DFT results

## Pt2BaP in I4_1/amd, No. 141, +4.5% (110) biaxial strain
r2SCAN results
lattice parameter a: 5.220 Å
c-axis lattice parameter: 15.88 Å
crystal density: 8.624 g cm⁻³
average nearest-neighbour interatomic distance: 2.638 Å
shortest bond length from Ba to its first coordination sphere: 3.426 Å
d_max from Ba to its first coordination shell: 3.879 Å

## Ag2ZnSnS2Te2 in Fmm2
r2SCAN results
lattice parameter a: 8.097 Å
lattice parameter b: 8.618 Å
c-axis lattice parameter: 12.50 Å
crystal density: 5.475 g cm⁻³
average nearest-neighbour interatomic distance: 2.505 Å

## Al2InN3 in P3m1, No. 156
r2SCAN results
lattice parameter a: 3.227 Å
c-axis lattice parameter: 8.024 Å
crystal density: 4.838 g cm⁻³
average nearest-neighbour interatomic distance: 1.918 Å
shortest bond length from N to its first coordination sphere: 1.853 Å
d_max from N to its first coordination shell: 2.179 Å

## Au6SrGe in R-3m, No. 166
r2SCAN results
lattice parameter a: 6.880 Å
c-axis lattice parameter: 12.92 Å
crystal density: 12.62 g cm⁻³
average nearest-neighbour interatomic distance: 2.640 Å
shortest interatomic distance: 2.537 Å

## AlGa4N2As3 in R3m, No. 160, -1% (0001) biaxial strain
r2SCAN results
lattice parameter a: 3.635 Å
c-axis lattice parameter: 45.75 Å
crystal density: 5.316 g cm⁻³
average nearest-neighbour interatomic distance: 2.165 Å
shortest bond length from N to its first coordination sphere: 1.949 Å
d_max from N to its first coordination shell: 2.163 Å

## Ti2PtS6 in C2/m, at 6 GPa
r²SCAN+D3(BJ) results
lattice parameter a: 14.44 Å
lattice parameter b: 3.391 Å
c-axis lattice parameter: 6.675 Å
crystal density: 5.083 g cm⁻³
average nearest-neighbour interatomic distance: 2.382 Å

## NbVAu2 in P4/mmm, -0.75% biaxial strain in the (110) plane
r2SCAN results
lattice parameter a: 3.957 Å
c-axis lattice parameter: 4.151 Å
crystal density: 13.75 g cm⁻³
average nearest-neighbour interatomic distance: 2.772 Å
shortest bond length from V to its first coordination sphere: 2.772 Å
d_max from V to its first coordination shell: 2.867 Å

## TiCo4Ge3 in I4/mmm
PBEsol results
lattice parameter a: 4.079 Å
c-axis lattice parameter: 11.45 Å
crystal density: 8.741 g cm⁻³
average nearest-neighbour interatomic distance: 2.461 Å

## CuBaSF in P4/nmm, No. 129
LAK results
lattice parameter a: 4.151 Å
c-axis lattice parameter: 9.173 Å
measured: a = 4.123, c = 9.033 Å

## NaRbTeBr6 in P312, No. 149
PBEsol results
lattice parameter a: 7.356 Å
c-axis lattice parameter: 7.341 Å
crystal density: 3.453 g cm⁻³
average nearest-neighbour interatomic distance: 2.814 Å
shortest interatomic distance: 2.710 Å

## MnRbCl3 in P4/mbm, No. 127, moments aligned in the same direction
PBEsol results
lattice parameter a: 7.054 Å
c-axis lattice parameter: 4.988 Å
crystal density: 3.302 g cm⁻³
average nearest-neighbour interatomic distance: 2.696 Å
measured: MnRbCl3 (hexagonal, hexagonal BaTiO3 type, P63/mmc): density = 3.09 g/cm³ (pycnometry)

## Ni6RhCr in P-6m2, No. 187, Au substitutional on Ni (site 1 of 2), 1 of 18 replaced
PBEsol results
lattice parameter a: 5.022 Å
c-axis lattice parameter: 4.117 Å
average bond length at the dopant site (12 nearest neighbors): 2.584 Å
change in average atomic volume: 2.903 %

## La4Ni3O8 in Fmmm
r2SCAN results
lattice parameter a: 5.559 Å
lattice parameter b: 5.562 Å
c-axis lattice parameter: 26.30 Å

## C20H14S2 in P21/c, at 4 GPa
HSE06+D3 results
lattice parameter a: 13.13 Å
lattice parameter b: 6.784 Å
c-axis lattice parameter: 6.846 Å
crystal density: 1.749 g cm⁻³
average nearest-neighbour interatomic distance: 1.198 Å
shortest bond length from C to its first coordination sphere: 1.078 Å

## ScPt2Ga in Cmcm
PBEsol results
lattice parameter a: 3.418 Å
lattice parameter b: 10.56 Å
c-axis lattice parameter: 7.199 Å
crystal density: 12.91 g cm⁻³
average nearest-neighbour interatomic distance: 2.609 Å

## AlWO4 in C2/m, No. 12, Bi substitutional on Al, 1 of 8 replaced
r2SCAN results
lattice parameter a: 9.259 Å
lattice parameter b: 5.804 Å
c-axis lattice parameter: 4.623 Å
average bond length at the dopant site (6 nearest neighbors): 2.244 Å
change in average atomic volume: 4.462 %

## rutile GeO2 in P42/mnm
HSE06 results
lattice parameter a: 4.408 Å
c-axis lattice parameter: 2.862 Å
measured: a = 4.39, c = 2.86 Å (rutile)

## PtS in P4_2/m, No. 84, +1.5% (001) biaxial strain
HSE06 results
lattice parameter a: 6.528 Å
c-axis lattice parameter: 6.517 Å
crystal density: 10.87 g cm⁻³
average nearest-neighbour interatomic distance: 2.328 Å
shortest bond length from S to its first coordination sphere: 2.314 Å
d_max from S to its first coordination shell: 2.366 Å
measured: unstrained PtS (P42/mmc): density = 10.04 g/cm³ (300 K)

## InPtSi in P4/nmm, No. 129, uniaxial [110] strain of -0.75%
r2SCAN results
lattice parameter a: 4.262 Å
c-axis lattice parameter: 6.160 Å
crystal density: 10.03 g cm⁻³
average nearest-neighbour interatomic distance: 2.579 Å
shortest bond length from Si to its first coordination sphere: 2.452 Å
d_max from Si to its first coordination shell: 2.452 Å

## Pb5HgS6 in C2/m, +0.8% biaxial strain in the (001) plane
HSE06 results
lattice parameter a: 7.320 Å
lattice parameter b: 12.50 Å
c-axis lattice parameter: 7.257 Å
crystal density: 7.622 g cm⁻³
average nearest-neighbour interatomic distance: 2.827 Å
shortest bond length from Pb to its first coordination sphere: 2.840 Å

## MoTaCN in P3m1, No. 156, +0.5% (0001) biaxial strain
r2SCAN results
lattice parameter a: 2.950 Å
c-axis lattice parameter: 22.94 Å
crystal density: 11.64 g cm⁻³
average nearest-neighbour interatomic distance: 2.204 Å
shortest bond length from N to its first coordination sphere: 2.177 Å
d_max from N to its first coordination shell: 2.261 Å

## Rh2Si in Pnma, No. 62
PBE results
lattice parameter a: 5.476 Å
lattice parameter b: 3.958 Å
c-axis lattice parameter: 7.431 Å
measured: a = 5.41, b = 3.93, c = 7.38 Å (X-ray diffraction, on the paper's own axes)

## Ru2MnTa3 in P4/mmm, No. 123
r2SCAN results
lattice parameter a: 3.057 Å
c-axis lattice parameter: 9.763 Å
crystal density: 14.56 g cm⁻³
average nearest-neighbour interatomic distance: 2.681 Å
average distance d_avg from Ta to the 14 nearest atoms: 2.885 Å

## Al6CuRu3 in C2, No. 5, Mn substitutional on Cu, 1 of 4 replaced
r2SCAN results
lattice parameter a: 4.336 Å
lattice parameter b: 14.35 Å
c-axis lattice parameter: 4.335 Å
average bond length at the dopant site (14 nearest neighbors): 2.751 Å
change in average atomic volume: -0.466 %

## PtAgCu6 in P4/mmm
r2SCAN results
lattice parameter a: 3.719 Å
c-axis lattice parameter: 7.351 Å
crystal density: 11.18 g cm⁻³
average nearest-neighbour interatomic distance: 2.602 Å

## WTiO4 in I41md, +2.4% biaxial strain in the (001) plane
r2SCAN results
lattice parameter a: 6.886 Å
c-axis lattice parameter: 5.661 Å
crystal density: 7.318 g cm⁻³
average nearest-neighbour interatomic distance: 1.983 Å
shortest bond length from Ti to its first coordination sphere: 1.980 Å
d_max from Ti to its first coordination shell: 2.101 Å

## Cs2ScCl5 in P4/mmm, Se substituting for Cl (6-fold site), 1 in 20
r2SCAN results
lattice parameter a: 7.508 Å
c-axis lattice parameter: 5.101 Å
average bond length at the dopant site (2 nearest neighbors): 2.624 Å
change in average atomic volume: 1.356 %

## chalcopyrite AlAgSe2, Co substitutional on Al, 1 of 8 replaced
r2SCAN results
lattice parameter a: 5.986 Å
average bond length at the dopant site (4 nearest neighbors): 2.362 Å
change in average atomic volume: -0.538 %

## InPd3 in Pm-3m, No. 221, -1.5% (111) biaxial strain
r2SCAN results
lattice parameter a: 3.977 Å
crystal density: 11.46 g cm⁻³
average nearest-neighbour interatomic distance: 2.785 Å
shortest bond length from In to its first coordination sphere: 2.785 Å
d_max from In to its first coordination shell: 2.839 Å
ε⊥ (normal to the (111) plane): 1.364 %

## Nb7Hf2C6 in P1, No. 1
r2SCAN results
lattice parameter a: 5.521 Å
lattice parameter b: 5.524 Å
c-axis lattice parameter: 7.784 Å
crystal density: 8.971 g cm⁻³
average nearest-neighbour interatomic distance: 2.192 Å

## MgCs2I4 in I4/mmm, No. 139
HSE06 results
lattice parameter a: 5.903 Å
c-axis lattice parameter: 18.94 Å
crystal density: 4.014 g cm⁻³
average nearest-neighbour interatomic distance: 3.204 Å
shortest interatomic distance: 2.906 Å

## Al3Ga2InAs6 in P3m1, No. 156
r2SCAN results
lattice parameter a: 4.049 Å
c-axis lattice parameter: 20.05 Å
crystal density: 4.577 g cm⁻³
average nearest-neighbour interatomic distance: 2.473 Å